* α-IrSn4, spin-orbit: if heavy: Eliashberg theory (on r²SCAN's linear response, with PBEsol's spin-orbit correction) isotropic Eliashberg T_c (r2SCAN, SOC-corrected where applicable) 0.0 K, T_c (anisotropic Eliashberg, r2SCAN, any SOC correction included) 0.0 K, r2SCAN electron-phonon coupling constant λ including any spin-orbit correction 0.34, r2SCAN logarithmically averaged phonon energy ħω_log, with the spin-orbit coupling correction if any 11.5 meV, electronic heat capacity coefficient calculated with r2SCAN, after any correction for spin-orbit interaction 4.06 mJ/(mol K²), twice the first moment of the Eliashberg function α²F(ω) 59 meV²; vs measured: IrSn4 (I41/acd): Sommerfeld coefficient = 5.5 mJ/(mol K²) (below 2.5 K, by specific heat, on a single crystal)